First-principles data

At the GGA-PBEsol level, perovskite potassium magnesium fluoride ((001)-plane biaxial strain: +1.6%) shows a frequency of the lowest Γ-point optical mode (negative values denote imaginary frequencies) of 131.9 1/cm, an orientation-averaged phonon thermal conductivity at 300 K of 5.197 W/(m K), a κ_ph(300 K) perpendicular to the c axis of 4.823 W/(m K), a phonon thermal conductivity along the c-axis at 300 K of 5.945 W/(m K) and an average lattice thermal conductivity of the isotopically pure crystal at 300 K of 5.243 W/(m K). In experiments on unstrained KMgF3 (Pm-3m), the thermal conductivity is 10 W/(m K) (295 K).
At the PBE+D3(BJ) level, 1T-HfSe2 in P-3m1 (at 2 GPa) shows a frequency of the lowest Γ-point optical mode (negative values denote imaginary frequencies) of 105.2 1/cm.
According to GGA-PBEsol, HfV3N4 in P4/mmm has a frequency of the lowest Γ-point optical mode (negative values denote imaginary frequencies) of -101.7 1/cm.
At the GGA-PBEsol level, wurtzite zinc sulphide ((0001)-plane biaxial strain: +1%) shows a frequency of the lowest Γ-point optical mode (negative values denote imaginary frequencies) of 69.21 1/cm, an orientation-averaged phonon thermal conductivity at 300 K of 38.95 W/(m K), a κ_ph(300 K) perpendicular to the c axis of 39.07 W/(m K), a phonon thermal conductivity along the c-axis at 300 K of 38.73 W/(m K) and an average lattice thermal conductivity of the isotopically pure crystal at 300 K of 43.87 W/(m K). As measured, unstrained ZnS (phase not stated) has a thermal conductivity of 27 W/(m K) (polycrystal, CVD, multispectral grade). As measured, unstrained ZnS (wurtzite, P63mc) has a thermal conductivity of 27 W/(m K) (in the basal plane).
At the GGA-PBEsol level, GaBPSb in P3m1 shows a frequency of the lowest Γ-point optical mode (negative values denote imaginary frequencies) of 73.74 1/cm.
According to GGA-PBEsol, rock-salt lanthanum monosulfide in Fm-3m ((001)-plane biaxial strain: -1.6%) has a frequency of the lowest Γ-point optical mode (negative values denote imaginary frequencies) of 263.4 1/cm, a ρ_ab (phonon-limited, 300 K) of 12.63 uOhm cm, a phonon-induced electrical resistivity in the c direction at 300 K of 14.52 uOhm cm, an electron-phonon coupling constant λ of 0.360 and an electron mean free path at 300 K of 8.664 nm. When unstrained LaS (NaCl type, Fm-3m) is measured, the resistivity is 30 μΩ cm.
At the PET-OMat-S+D3(BJ) (machine-learned potential) level, wurtzite boron phosphide (under an applied pressure of 1.5 GPa) shows a frequency of the lowest Γ-point optical mode (negative values denote imaginary frequencies) of 209.9 1/cm, an orientation-averaged phonon thermal conductivity at 300 K of 445.5 W/(m K), a κ_ph(300 K) perpendicular to the c axis of 470.8 W/(m K), a phonon thermal conductivity along the c-axis at 300 K of 394.8 W/(m K) and an average lattice thermal conductivity of the isotopically pure crystal at 300 K of 491.5 W/(m K). When BP (F-43m) at ambient pressure is measured, the thermal conductivity is 350 W/(m K) (300 K) and the thermal conductivity is 540 W/(m K). When BP (zincblende, F-43m) at ambient pressure is measured, the thermal conductivity is 4.6 W/(cm K).
According to GGA-PBEsol, β-brass (CuZn) in Pm-3m ((111)-plane biaxial strain: +1%) has a frequency of the lowest Γ-point optical mode (negative values denote imaginary frequencies) of 198.1 1/cm.
According to MACE-MPA-0 (machine-learned potential), ScGaAl2N4 in P-42m has a frequency of the lowest Γ-point optical mode (negative values denote imaginary frequencies) of 194.2 1/cm.
At the GGA-PBE level, Ni2AsSb in P-6m2 (under an applied pressure of 2 GPa) shows a frequency of the lowest Γ-point optical mode (negative values denote imaginary frequencies) of 119.1 1/cm.
At the r²SCAN level, YLi2B2C in I4/mmm shows a frequency of the lowest Γ-point optical mode (negative values denote imaginary frequencies) of 152.3 1/cm.
At the DFT-LDA level, TaPt2Ga in Fm-3m shows a frequency of the lowest Γ-point optical mode (negative values denote imaginary frequencies) of 33.79 1/cm.
According to GGA-PBEsol, Ta3VC2 in P3m1 has a frequency of the lowest Γ-point optical mode (negative values denote imaginary frequencies) of 73.85 1/cm, a ρ_ab (phonon-limited, 300 K) of 26.30 uOhm cm, a phonon-induced electrical resistivity in the c direction at 300 K of 24.68 uOhm cm, an electron-phonon coupling constant λ of 0.172 and an electron mean free path at 300 K of 13.77 nm.
According to GGA-PBEsol, Sc2GaN3 in I4/mmm (remark: doubtful) has a frequency of the lowest Γ-point optical mode (negative values denote imaginary frequencies) of 67.16 1/cm.
At the GGA-PBEsol level, InP (indium phosphide) (uniaxial [001] strain of -0.75%) shows a frequency of the lowest Γ-point optical mode (negative values denote imaginary frequencies) of 295.3 1/cm, an orientation-averaged phonon thermal conductivity at 300 K of 62.91 W/(m K), a κ_ph(300 K) perpendicular to the c axis of 62.83 W/(m K), a phonon thermal conductivity along the c-axis at 300 K of 63.09 W/(m K) and an average lattice thermal conductivity of the isotopically pure crystal at 300 K of 63.56 W/(m K). In experiments on unstrained InP (F-43m), the thermal conductivity is 68 W/(m K) (300 K, handbook value). In experiments on unstrained InP (zincblende, F-43m), the thermal conductivity is 68 W/(m K) (298 K).
According to GGA-PBEsol, CdZnS2 in P3m1 has a frequency of the lowest Γ-point optical mode (negative values denote imaginary frequencies) of 35.46 1/cm.
At the GGA-PBEsol level, RbLuSe2 in R-3m shows a frequency of the lowest Γ-point optical mode (negative values denote imaginary frequencies) of 67.65 1/cm, an orientation-averaged phonon thermal conductivity at 300 K of 2.918 W/(m K), a κ_ph(300 K) perpendicular to the c axis of 3.387 W/(m K), a phonon thermal conductivity along the c-axis at 300 K of 1.980 W/(m K) and an average lattice thermal conductivity of the isotopically pure crystal at 300 K of 2.950 W/(m K).
According to GGA-PBEsol, A15 V3Co has a frequency of the lowest Γ-point optical mode (negative values denote imaginary frequencies) of 169.0 1/cm.
According to GGA-PBEsol, ceria (CeO2) in Fm-3m has a frequency of the lowest Γ-point optical mode (negative values denote imaginary frequencies) of 279.8 1/cm, an average high-frequency dielectric constant of 7.821, an orientationally averaged refractive index in the long-wavelength limit of 2.797 and a n_e − n_o of 0.000. In experiments on CeO2 (Fm-3m), the electronic permittivity is 5.31 (fluorite) and the refractive index is 2.2 (fluorite, infrared).
According to PET-OMat-S (machine-learned potential), CoNiSe4 in P2/m has a frequency of the lowest Γ-point optical mode (negative values denote imaginary frequencies) of 98.60 1/cm.
According to r²SCAN, Al2NP in R-3m has a frequency of the lowest Γ-point optical mode (negative values denote imaginary frequencies) of 197.2 1/cm.
According to GFN1-xTB (tight binding), Sn2GeSi in P3m1 ((0001)-plane biaxial strain: +0.75%) has a frequency of the lowest Γ-point optical mode (negative values denote imaginary frequencies) of 26.27 1/cm.
According to GGA-PBEsol, half-Heusler titanium cobalt antimonide has a frequency of the lowest Γ-point optical mode (negative values denote imaginary frequencies) of 238.3 1/cm, an average high-frequency dielectric constant of 19.84, an orientation-averaged phonon thermal conductivity at 300 K of 24.55 W/(m K), an average lattice thermal conductivity of the isotopically pure crystal at 300 K of 25.11 W/(m K), an orientationally averaged refractive index in the long-wavelength limit of 4.454 and a n_e − n_o of 0.000. In the lab, TiCoSb (F-43m) shows a thermal conductivity of 12 W/(m K) (300 K).
According to DFT-LDA, cubic SrF2 in Fm-3m (at 3 GPa) has a frequency of the lowest Γ-point optical mode (negative values denote imaginary frequencies) of 258.2 1/cm.